Reported measurements

formula	volume of the unit cell (experimental) [Å³]
LaC2 (body-centred tetragonal, I4/mmm, Z = 2)	102
H4CS2N2O4F2 (Pna21, 120 atoms per cell, 100 K, diffraction)	1313
Ti4AlN3 (hexagonal, P63/mmc, Z = 2, 1367 K)	186.7
GdH18C4N6Cl3O8 (C2/c, Z = 4, 293 K, diffraction)	1733
SmBrO (P4/nmm, Z = 2, diffraction)	123
Cs2CeCl6 (P-3m1, Z = 1, diffraction)	292.3
In2Co (Fddd, Z = 16, diffraction)	886.3
BiNi (NiAs type, P63/mmc, Z = 2)	76.75
K5Li2PrF10 (Pnma, Z = 4, 295 K, diffraction)	1114
SnTe (rocksalt, Fm-3m, Z = 4)	251.2
Sm2O2S (La2O3 type, P-3m1, Z = 1)	88.16
AuSc (CsCl type, Pm-3m, 2 atoms per cell, 298 K)	38.27
LiBiF6 (R-3, hexagonal axes, Z = 3, powder XRD)	325.2
Cd2H10C3Se2N2 (Cmc21, 76 atoms per cell, diffraction)	961.3
Er2Se3O9 (P-1, Z = 2, diffraction)	419.8
Ba2CoSi2O7 (C2/c, 48 atoms per cell, diffraction)	715.5
Ba2TiSi2O8 (P4bm, Z = 2, diffraction)	378.8
Cs2PbCl6 (K2PtCl6 type, Fm-3m, Z = 4)	1131
Lu2Ge2O7 (P41212, 44 atoms per cell, diffraction)	553.1
FeIn2S4 (indite, Fd-3m, Z = 8, disordered cation model)	1197
BePd2 (I4/mmm, 6 atoms per cell, 295 K, powder X-ray diffraction)	73.46
In2Se3 (α, rhombohedral, R3m, hexagonal axes, Z = 3)	408.7
Ag5PS4Cl2 (Amm2, 24 atoms per cell, diffraction)	516.7
Rb3AuO (Pm-3m, Z = 1, X-ray diffraction)	166.5
Be13Ca (D2_3, Fm-3c, Z = 8)	1103
BBr3 (P63/m, Z = 2, diffraction)	243.9
VTc (Pm-3m, Z = 1, diffraction)	27.54
TeI (P-1, 16 atoms per cell, diffraction)	614.6
SiC (6H, P63mc, 12 atoms per cell)	124.1
LaOFeAs (tetragonal, P4/nmm, Z = 2, X-ray powder diffraction)	142.6
Na3Fe5O9 (C2/c, 68 atoms per cell, diffraction)	855.9
MgSiO3 (Pbca, 80 atoms per cell, 299 K, X-ray powder diffraction)	831.3